Calculated properties

formula	space group	system	method	result	measured
BaHg₂Tl₂	I4/mmm, #139	element: Ba	PET-MAD, harmonic (on a structure that the potential relaxed and DFT didn't)	ratio of the lowest phonon gap's upper edge to its lower (1 if there is no gap) by a learned potential 1.18; zero-point energy by a learned potential 10.2 meV per atom; vibrational entropy at 298 K by a learned potential 309.5 J/(mol K); harmonic heat capacity at 298 K by a learned potential 124.0 J/(mol K); mean frequency of Ba's vibrations by a learned potential 55 cm⁻¹; root-mean-square displacement of Ba along one axis at 298 K by a learned potential 0.165 Å	-
KSrNbO₄	P4/nmm, #129	-	a learned potential, harmonic, on a structure that the potential relaxed and DFT didn't	ratio of the lowest phonon gap's upper edge to its lower (1 if there is no gap) by a learned potential 1.02; zero-point energy by a learned potential 55.2 meV per atom; vibrational entropy at 298 K by a learned potential 170.8 J/(mol K)	-
NaCaP	F-43m	-	a learned potential, harmonic, on a structure that the potential relaxed and DFT didn't	ratio of the lowest phonon gap's upper edge to its lower (1 if there is no gap) by a learned potential 1; zero-point energy by a learned potential 35.4 meV per atom; vibrational entropy at 298 K by a learned potential 88.2 J/(mol K)	-
phase III KNO₃	-	-	PET-MAD, harmonic (on a structure that the potential relaxed and DFT didn't)	ratio of the lowest phonon gap's upper edge to its lower (1 if there is no gap) by a learned potential 3.93; zero-point energy by a learned potential 87.9 meV per atom; vibrational entropy at 298 K by a learned potential 128.0 J/(mol K); harmonic heat capacity at 298 K by a learned potential 84.5 J/(mol K)	KNO3 (Pnma): heat capacity 96.4 J/(mol K) (298.15 K, evaluated compilation); KNO3 (orthorhombic G0_2 type, Pnma): standard entropy 132.9 J/(mol K) (298 K)
(H₃O)Cl₃	Cm, #8	-	PET-MAD, harmonic (on a structure that the potential relaxed and DFT didn't)	ratio of the lowest phonon gap's upper edge to its lower (1 if there is no gap) by a learned potential 1.08; zero-point energy by a learned potential 145.8 meV per atom; vibrational entropy at 298 K by a learned potential 171.5 J/(mol K); harmonic heat capacity at 298 K by a learned potential 110.6 J/(mol K)	-
NaCa₄B₃O₉	Pm, #6	-	a learned potential, harmonic, on a structure that the potential relaxed and DFT didn't	ratio of the lowest phonon gap's upper edge to its lower (1 if there is no gap) by a learned potential 1.26; zero-point energy by a learned potential 88.0 meV per atom; vibrational entropy at 298 K by a learned potential 303 J/(mol K)	-
LaN	P6₃mc, #186	-	PET-OMat, harmonic, on a structure that the potential relaxed and DFT didn't	ratio of the lowest phonon gap's upper edge to its lower (1 if there is no gap) by a learned potential 1.38; zero-point energy by a learned potential 43.5 meV per atom; vibrational entropy at 298 K by a learned potential 57.6 J/(mol K)	LaN (cubic, Fm-3m): standard entropy 60.5 J/(mol K) (298 K)
K4HCl2	R-3m	-	PET-MAD, harmonic (on a structure that the potential relaxed and DFT didn't)	ratio of the lowest phonon gap's upper edge to its lower (1 if there is no gap) by a learned potential 2.04; zero-point energy by a learned potential 30.5 meV per atom; vibrational entropy at 298 K by a learned potential 270.2 J/(mol K); harmonic heat capacity at 298 K by a learned potential 161.7 J/(mol K)	-
LiSrVO4	I-4	-	PET-MAD, harmonic (on a structure that the potential relaxed and DFT didn't)	ratio of the lowest phonon gap's upper edge to its lower (1 if there is no gap) by a learned potential 1.12; zero-point energy by a learned potential 71.0 meV per atom; vibrational entropy at 298 K by a learned potential 140.0 J/(mol K); harmonic heat capacity at 298 K by a learned potential 129.5 J/(mol K)	-
L10 PdHg	-	-	a learned potential, harmonic, on a structure that the potential relaxed and DFT didn't	ratio of the lowest phonon gap's upper edge to its lower (1 if there is no gap) by a learned potential 1; zero-point energy by a learned potential 20.4 meV per atom; vibrational entropy at 298 K by a learned potential 86.0 J/(mol K)	-
SrPdN	P4₂/mmc, #131	-	PET-MAD, harmonic, on a structure that the potential relaxed and DFT didn't	ratio of the lowest phonon gap's upper edge to its lower (1 if there is no gap) by a learned potential 1.09; zero-point energy by a learned potential 46.5 meV per atom; vibrational entropy at 298 K by a learned potential 88.8 J/(mol K)	-
AgInP₂O₇	P2₁/c, #14	element: Ag	a learned potential, harmonic, on a structure that the potential relaxed and DFT didn't	ratio of the lowest phonon gap's upper edge to its lower (1 if there is no gap) by a learned potential 1.07; zero-point energy by a learned potential 88.8 meV per atom; vibrational entropy at 298 K by a learned potential 214 J/(mol K); mean frequency of Ag's vibrations by a learned potential 74 cm⁻¹; root-mean-square displacement of Ag along one axis at 298 K by a learned potential 0.151 Å	-